Calculated properties

HSE predicts that LiBaInF6 (P-31c, #163) has a calculated bandgap of 7.74 eV.
r2SCAN+D3(BJ)-ATM+SOC gives Zr6GaP2 (P-62m, #189) a calculated bandgap of 0.00 eV.
DD-PBE0 predicts that Li3NbS3Se (R3m) has a calculated bandgap of 4.86 eV.
r²SCAN gives NiAs-type NbS (P63/mmc, #194) (-3% [1-100] uniaxial strain) a calculated bandgap of 0.00 eV.
HSE predicts that CuNi2Si (I4/mcm, #140) (in the unit cell of PtNi2Si) has a calculated bandgap of 0.00 eV.
HSE gives a random alloy of GdTi0.75Cr0.25O3 (Pnma) a calculated bandgap of 2.11 eV.
MS-PBEl predicts that TaPd (P4/nmm) (+2% uniaxial strain along [100], other dimensions held) has a calculated bandgap of 0.00 eV.
HSE predicts that AlP (P42/mnm, #136) (+3% [001] uniaxial strain) has a calculated bandgap of 2.10 eV. Experimentally, unstrained AlP (phase not stated) has a band gap of 2.45 eV (approximate).
HSE predicts that BaSrCaWO6 (P222, #16) has a calculated bandgap of 4.35 eV.
HSE predicts that C6H8MnN8O4 (Pnnm, #58) has a calculated bandgap of 3.50 eV.
HSE gives LaYCo2CSi2 (Cm, #8) a calculated bandgap of 0.00 eV.
HSE gives Pd9Ni2Se (P4/mmm, #123) (in the unit cell of Pd9Ni2Te) a calculated bandgap of 0.00 eV.
HSE predicts that PaSbH2 (R-3m, #166) has a calculated bandgap of 0.55 eV.
HSE gives RuNiGe2 (P4/mmm, #123) a calculated bandgap of 0.00 eV.
HSE predicts that MgCd2ZnTe4 (R3m, #160) has a calculated bandgap of 1.84 eV.
r²SCAN gives Cs2CoClF5 (I4mm, #107) (remark: doubtful: the run may have ended in a false, metastable or unconverged electronic or spin state) a calculated bandgap of 0.61 eV.
r2SCAN+U+rVV10 gives NaTlNiCl6 (P-31c, #163) a calculated bandgap of 2.72 eV.
HSE predicts that InS (P63mc, #186) has a calculated bandgap of 1.57 eV. In experiments on InS (orthorhombic, Pnnm), the band gap is 2.11 eV (single crystal, 10 K, optical absorption).
HSE predicts that Zn2Ga2O5 (R3m, #160) has a calculated bandgap of 3.01 eV.
HSE predicts that CuBe2GaTe4 (I-4, #82) has a calculated bandgap of 1.62 eV.
HSE predicts that Cu2HgSnSe2Te2 (Fmm2) (-0.5% uniaxial strain along [010]) (remark: doubtful) has a calculated bandgap of 0.24 eV.
HSE predicts that CeMo3(BO3)4 (R32, #155) has a calculated bandgap of 3.94 eV.
r²SCAN predicts that LaGa2Al (Ama2, #40) has a calculated bandgap of 0.00 eV.
HSE predicts that La2Sn2O7 pyrochlore (-3% [110] uniaxial strain) has a calculated bandgap of 4.54 eV. Experiment gives unstrained La2Sn2O7 (cubic, Fd-3m) an optical gap of 3.93 eV (hydrothermal powder, 13 nm crystallites, from absorption edge, UV-vis diffuse reflectance).